Simulation summary

Q: What does r²SCAN give for a (0001)-oriented hexagonal rhenium diboride surface (P6_3/mmc) (Re termination above B)?
A: The work function is 4.42 eV.

Q: What does r²SCAN give for RhRuF6 (R-3)?
A: The mean phonon frequency (Rh) is 249 cm-1, the mean phonon frequency (Ru) is 255 cm-1 and the mean phonon frequency (F) is 345 cm-1.

Task: estimate the r2SCAN+rVV10 result for trigonal Cl6KMnNa (P312).
Answer: volume 27.1 Å³ per atom

Q: What does r²SCAN give for tetragonal EuGeLi2S4 (I-42m) (remark: without scattering by spins)?
A: The lattice thermal conductivity along a at 300 K by the Boltzmann equation in r2SCAN is 2.53 W/(m K), the lattice thermal conductivity along b at 300 K by the Boltzmann equation in r2SCAN is 2.53 W/(m K), the lattice thermal conductivity along c at 300 K by the Boltzmann equation in r2SCAN is 2.31 W/(m K), the mean lattice thermal conductivity with one isotope of each element at 300 K by the Boltzmann equation in r2SCAN is 2.50 W/(m K) and the lattice thermal conductivity in its best direction at 300 K by the Boltzmann equation in r2SCAN is 2.53 W/(m K).

Q: What does OFR2 give for CrB-type NbB (Cmcm) (+4.5% biaxial strain in the (010) plane)?
A: The calculated band gap is 0.00 eV.
Experimentally, unstrained NbB (Cmcm) has a band gap of 0 eV (a metal, no gap).

Task: estimate the r²SCAN result for Ca4Rh3C5 (C2/m).
Answer: unscreened plasma energy of free electrons 2.22 eV, least unscreened plasma energy over polarisations 0.41 eV, lowest plasmon 11.93 eV, sunlight absorbed by an opaque piece 58 %, daylight through a 10 nm film 47 % and width of hyperbolic range 0.22 eV

Task: estimate the r2SCAN with HSE06 band edges result for As on Si's site in Ag2SiO3 (P212121).
Answer: transition level above valence band (+1/0) 1.93 eV and transition level below conduction band (+1/0) 0.09 eV

Task: estimate the r²SCAN result for monoclinic La2PtSi2 (C2/m).
Answer: net spin moment (with spin-orbit coupling) 0.29 μB per formula unit

Task: estimate the r²SCAN result for tetragonal Ni8Ru (I4/mmm).
Answer: interband ε2 (0.5 eV) 75, interband ε2 (0.75 eV) 54, interband ε2 (1 eV) 54, interband ε2 (1.25 eV) 49, interband ε2 (1.5 eV) 39 and interband ε2 (2 eV) 26

Q: What does r²SCAN give for cubic Fe4MnSc (F-43m)?
A: The absorption of a small sphere in water (400 to 700 nm) is 16 μm²/μm³ and the absorption of a small sphere in water (700 to 1350 nm) is 5.2 μm²/μm³.

Task: estimate the HSE result for hexagonal strontium difluoride (SrF2) (P-62m).
Answer: calculated least direct gap 9.04 eV and calculated band gap with spin-orbit coupling 9.01 eV

Task: estimate the rVV10 result for Nowotny chimney-ladder Mn15Si26.
Answer: spin moment of Mn 0.08 μB

Q: What does r2SCAN+rVV10 give for the cubic PtSn2(111)/tetragonal TaO2(100) interface?
A: The work of separation is 0.637 J/m², the shortest distance across is 2.30 Å and the contact potential is -0.273 eV.

Task: estimate the r2SCAN+U result for tetragonal Ba2CoGe2O7 (P-42_1m).
Answer: mean Bader basin volume (Ba) 24.9 Å³, mean Bader basin volume (Co) 12.0 Å³, mean Bader basin volume (Ge) 8.5 Å³ and mean Bader basin volume (O) 16.7 Å³

Task: estimate the r²SCAN result for orthorhombic Cu2PtTi (Pmm2).
Answer: volume 13.7 Å³ per atom

Q: What does r2SCAN+rVV10 shifted to the HSE06 gap give for monoclinic C5H3N2S2 (P2_1)?
A: The refractive index at long wavelengths is 2.34, the electronic permittivity is 5.49, the birefringence at long wavelengths is 0.295, the birefringence at 589 nm is 2.056, the onset of direct absorption at 1 per μm is 1.60 eV and the calculated onset above band gap is 0.06 eV.